EAM (force field) predicts that fcc Ag (+4.5% shear strain between [001] and [110]) has an energy difference ΔE with respect to the unstrained lattice of 6.156 meV atom⁻¹ and a shear stress of 2.564 GPa.
r2SCAN+rVV10 predicts that Ba3CaP2Cl2 [Cm] has a net spin moment of 0.00 μ_B/atom.
r2SCAN gives T2-Mo5SiB2 a width of the photon-energy interval showing hyperbolic behaviour of 0.00 eV, a chroma of 8, a L* colour parameter of 79, a red–green coordinate a* of 4, a b* value of 7 and a smallest principal plasma frequency ħω_p of 4.63 eV.
r2SCAN predicts that SnNa2O3 [No. 12] has a density of 4.90 g/cm^3 and an E_coh of 4.25 eV/atom.
r2SCAN+rVV10 predicts that rhombohedral BiI3 [R-3] has a formation enthalpy of -0.51 eV/atom. Experiment gives it a formation enthalpy of -150 kJ/mol (298 K).
r2SCAN predicts that Th2CdAl3 [P6/mmm] has a formation enthalpy of -0.39 eV/atom.
r2SCAN gives Al2Ga2SrBa2 [No. 71] a density of 4.06 g/cm^3, an energy above the convex hull of competing phases of 40 meV atom⁻¹, an E_coh of 3.06 eV/atom and an electronic DOS g(EF) of 0.76 per eV per atom.
GW (G₀W₀@PBE) predicts that NaCl-type CaSe has a calculated direct band gap of 4.635 eV. In experiments on it, the smallest direct gap is 4.9 eV (at an unstated temperature).
r2SCAN+U gives Fe2O3 [C2] a largest site-resolved magnetic moment of 3.91 μB, a Js of 0.53 T and an energy of the lowest non-ferromagnetic order relative to the ferromagnetic state of -241.2 meV per magnetic atom. In experiments on Fe2O3 (hematite, R-3c), the ordered moment is 4.9 μB (for Fe, bulk). In experiments on Fe2O3 (γ (maghemite)), the saturation magnetisation is 0.503 T (bulk).
r2SCAN gives Li2O2 [No. 187] a static dielectric constant ε0 of 9.4.
r2SCAN+rVV10 predicts that Cu3AsS4 [Pmn21] has a net spin moment of 0.00 μ_B/atom.
r2SCAN gives Cr2NH [No. 194] a bulk modulus K of 227 GPa.
r2SCAN+U predicts that TcFe2NiO6 [No. 155] has a density of 5.86 g/cm^3 and an energy above the convex hull of competing phases of 40 meV atom⁻¹.
PBE gives CoB [Pnma] a net spin moment of 0.00 μ_B/atom.
r2SCAN+rVV10 gives TiO3H2 [No. 38] a density of 3.18 g/cm^3 and an E_coh of 5.17 eV/atom.
DD-r2SCANH with spin-orbit coupling predicts that PbSiO4 [No. 141] has a calculated bandgap of 2.88 eV.
PBEsol gives 2H-CuAlO2 [P63/mmc] (remark: doubtful) a hole eff. mass (directional harmonic avg.) of 4.431 m0. When CuAlO2 (delafossite 3R, R-3m) is measured, the hole mass is 0.9 m_e (single crystal, in the basal plane, 300 K, ARPES).
r2SCAN gives B20 MnSi [P213] a largest site-resolved magnetic moment of 2.19 μB, a Js of 1.00 T, a magnitude of the spin polarization at the Fermi level of 67 % and an energy of the lowest non-ferromagnetic order relative to the ferromagnetic state of 59 meV per magnetic atom. Experimentally, MnSi (P213) has an ordered moment of 0.4 μB (cubic B20, for Mn, 0 K) and a saturation magnetisation of 0.205 T (B20, bulk).
r2SCAN gives NdTaO4 [P21] a static dielectric constant ε0 of 35.3. Measurements on NdTaO4 (M-type fergusonite, I2/a, C2/c) find a static permittivity of 18.7 (ceramic, 300 K, infrared reflectivity fit).
HSE06 gives SnZnNa2Se4 [No. 5] a calculated direct gap Eg^dir of 2.25 eV.
r2SCAN predicts that a neutral Zr-site vacancy in Ir2TaZrSi2 [No. 31] (24-atom cell, from the pure elements) has an energy of formation of 4.18 eV.
PBE predicts that alpha-CaF2 (remark: without LO-TO splitting) has a highest-frequency Γ mode without LO–TO splitting of 307 cm^-1. In the lab, it shows a highest zone-centre phonon of 323 cm⁻¹ (fluorite, single crystal, 300 K, Raman spectroscopy).
PBE+D3(BJ) gives PtHfS4 [No. 10] (+1.5% biaxial strain in the (100) plane) a calculated direct band gap of 0.913 eV.
PBE0 predicts that cubic diamond (C) (+1.6% uniaxial strain along [001], other dimensions held) has a calculated bandgap of 5.82 eV. Experimentally, unstrained C (diamond, Fd-3m) has a band gap of 5.5 eV.